{"formula": "Fm-3m GeTe(100) on Fm-3m BaO(100)", "xc": "r²SCAN+rVV10 with HSE06 band edges", "valence offset (film less substrate) [eV]": 1.96, "conduction offset (film less substrate) [eV]": -0.984}
{"formula": "Tl3BS3", "sg": "P21/m", "case": "S on B's site", "xc": "r²SCAN with HSE06 band edges", "zero phonon line (electron capture at charge 0) [eV]": 0.99, "relaxation energy (electron capture at charge 0) [eV]": 0.38, "mean phonon energy (electron capture at charge 0) [meV]": 28, "classical barrier to nonradiative capture (electron capture at charge 0) [eV]": 0.25, "emission peak if radiative (electron capture at charge 0) [eV]": 0.61, "emission width at 300 K (electron capture at charge 0) [eV]": 0.35}
{"formula": "monoclinic SrCa₂In₂N₄", "sg": "P2₁/m", "xc": "HSE06", "volume [Å³ per atom]": 17}
{"formula": "rhombohedral Na₂AgSbCl₆", "sg": "R3", "case": "neutral O in an interstitial position (Oᵢ), simulation box of 40 atoms", "xc": "HSEsol+SOC", "remark": "doubtful: the step to a band edge, which was taken from another method's bands, may not hold here", "calculated widest gap near the Fermi level [eV]": 3.196, "calculated gap between filled and empty levels [eV]": 3.196}
{"formula": "orthorhombic LiAgSrCl₄", "sg": "Imma", "xc": "r²SCAN+rVV10", "distance to the next valence band [eV]": 0.00}
{"formula": "trigonal Cs₃CaMg₂Cl₉", "sg": "P3̄m1", "xc": "r²SCAN+rVV10", "hole mass (in the ab plane) [m_e]": 2.1, "hole mass (along c) [m_e]": 2.2}
{"formula": "monoclinic NaBC₆H₃F₅", "sg": "P2₁", "xc": "r²SCAN+rVV10", "highest phonon frequency [cm-1]": 2415, "highest longitudinal phonon frequency at gamma [cm-1]": 2415, "mean phonon frequency [cm-1]": 760, "Debye temperature of the mean phonon frequency [K]": 1457, "widest phonon gap [cm-1]": 651, "zero point energy [meV/atom]": 141.3}
{"formula": "hexagonal Sr₂Pd₃In₆", "sg": "P6̄2m", "xc": "r2SCAN", "quadrupole coupling size (Pd) [MHz]": 77.8, "highest NQR line (Pd) [MHz]": 23.3}
{"formula": "NiAs-type MnSe", "sg": "P63/mmc", "xc": "r2SCAN", "bulk modulus [GPa]": 70}
{"formula": "monoclinic Hg₂Zn₄TeSSe₄", "sg": "C2", "xc": "HSE06", "lowest optical phonon at the zone centre (negative if imaginary) [cm⁻¹]": 24.94}
{"formula": "C14 MoBe₂(101̄0) surface", "case": "2 Be termination above 2 Be and 2 Be", "xc": "r2SCAN", "work function [eV]": 4.7}
{"formula": "orthorhombic Ba₂As₂S₅", "sg": "Pca2₁", "xc": "r2SCAN", "r2SCAN gap without the coupling [eV]": 1.54, "measured": "band gap 2.02 eV (powder, diffuse reflectance)"}
{"formula": "tetragonal Zr₅Rh₄Cu", "sg": "P4/mmm", "xc": "r2SCAN", "absorption of a small sphere in water (400 to 700 nm) [μm²/μm³]": 20, "absorption of a small sphere in water (700 to 1350 nm) [μm²/μm³]": 4.7}
{"formula": "MgPdGa4", "sg": "Cmcm", "xc": "r2SCAN", "volume [Å³ per atom]": 17}
{"formula": "tetragonal Ti₂Pd₂Ag₂InAl", "sg": "P4̄m2", "xc": "r2SCAN", "bulk modulus [GPa]": 135}
{"formula": "tetragonal Ca₂Ir₃InGa₄", "sg": "P4̄m2", "xc": "r2SCAN", "interband ε2 (0.5 eV)": 71, "interband ε2 (0.75 eV)": 56, "interband ε2 (1 eV)": 46, "interband ε2 (1.25 eV)": 33, "interband ε2 (1.5 eV)": 27, "interband ε2 (2 eV)": 16}
{"formula": "TaW", "sg": "Pm-3m", "case": "dilute Rh solute", "xc": "r2SCAN", "remark": "it replaces W; with a chemical potential of -0.18 eV for the replaced atom", "heat of solution from its element [eV]": -1.53}
{"formula": "TlCu3Ti2S5", "sg": "Cmcm", "case": "double counting: fixed, bands: r2scan, kelvin: 600", "xc": "r²SCAN+DMFT at 600 K with a fixed double counting", "magnetic ions' share of the states at the poorer edge of the gap by DMFT, taken as 0 if there is no gap or a wide band sets it [%]": 0.00}
{"formula": "Na2Ba2Mg15", "sg": "R-3m", "xc": "r²SCAN+rVV10", "net moment [μB per atom]": 0.0}
{"formula": "monoclinic Sn₃Ge₄", "sg": "Cm", "case": "neutral vacancy on the Ge sublattice (VGe) (site 2 of 8), simulation box of 42 atoms", "xc": "PBEsol", "density of states within about 0.4 eV of the Fermi level [states/eV per atom]": 0.219}
{"formula": "rhombohedral Na₄KI₅", "sg": "R3̄m", "xc": "mBJ", "calculated smallest direct gap [eV]": 5.567}
{"formula": "tetragonal Au₅ZnSn", "sg": "P4/mmm", "xc": "r2SCAN", "electrons per atom (filled shells, Sn 5p)": 2.9, "band centre from the Fermi level (filled shells, Sn 5p) [eV]": -4.10}
{"formula": "trigonal NaAgPtH₆", "sg": "P312", "xc": "PBEsol", "remark": "without LO-TO splitting", "top optical phonon [cm⁻¹]": 2020}
{"formula": "orthorhombic K₂SeS₂", "sg": "Cmc2₁", "xc": "r²SCAN+rVV10", "mean Bader charge (K) [e]": 0.81, "mean Bader charge (Se) [e]": 0.05, "mean Bader charge (S) [e]": -0.84}